Simulation summary

Cs$_4$Pd$_7$H$_4$ (space group P$\bar{3}$m1) was studied in r2SCAN meta-GGA, where its maximum zone-center phonon frequency without the nonanalytic correction equals 1120 cm-1, its ν (strongest IR line) equals 998 cm-1, its ratio of strongest-line to total infrared intensity (I$_{max}$/I$_{tot}$) equals 59 %, its IR intensity of the strongest mode equals 920 km/mol per formula unit and its total integrated infrared absorption intensity per unit volume equals 4.91 km/mol per Å³.

CuBe$_3$ (space group P6$_3$/mmc) was studied in isotropic Eliashberg theory in r2SCAN, where its T$_c$ (iso. Eliashberg, r2SCAN) equals 1.1 K.

Within TPSS, LiSbO$_2$ (space group Pmma) is found to have a calculated smallest direct gap of 2.226 eV.

MoWAl$_2$N$_4$ (space group P3m1) (1/1 superlattice) was studied in r2SCAN meta-GGA, where its calculated E$_g$ equals 0.00 eV.

Within HSE06 hybrid DFT, Li$_7$Ag$_2$As$_3$ (space group I$\bar{4}$m2) is found to have a formation energy from the elements of -0.61 eV per atom.

Within r2SCAN0, Rb2TlAlF6 (space group Fm-3m) is found to have a volume of 17.3 Å³ per atom.

Within DFT (PBEsol), Nb (space group Im-3m) is found to have a N(E) within ~0.4 eV of E$_F$ of 1.337 states/eV per atom and a highest zone-center phonon frequency of the computed cell of 220.3 cm-1.

Within DFT (PBEsol), YScInN3 (space group P3m1) is found to have a calculated E$_g$ of 1.10 eV.

Within r2SCAN meta-GGA, cubic BAs (space group F-43m) (+2.4% biaxial strain in the (001) plane, other dimensions held) is found to have a CBM effective mass of 0.30 m0.

Within r2SCAN+rVV10, demicheleite-(Cl) (BiSCl) (space group Pnma) is found to have a formation energy from the elements of -0.82 eV per atom. Experiment gives it a formation enthalpy of -208 kJ/mol, or -0.717 eV per atom (at 298 K, from decomposition pressures).

Within GW (G0W0@PBE), rock-salt CaTe (-3% equibiaxial strain in (111), other strain components zero) is found to have a calculated smallest direct gap of 3.695 eV.

Within PBE+D3(BJ), a sheet of Ga$_3$SeS$_2$ (space group C2/m) (1 monolayer) is found to have an energy of cleavage of 0.30 J m⁻².

Within GLLB-SC, HfZr$_2$TiO$_8$ (space group Amm2) is found to have a calculated smallest direct gap of 4.876 eV.

SrCuSF (space group P4/nmm) was studied in HSE06 hybrid DFT, where its magnetic moment equals 0.00 μB/atom.

Within r2SCAN meta-GGA, CuZn2Al (space group R-3m) is found to have a magnetic moment of 0.00 μB/atom.

Li$_2$AlGaTe$_4$ (space group I$\bar{4}$) was studied in DFT (PBEsol), where its CBM effective mass equals 0.49 m0.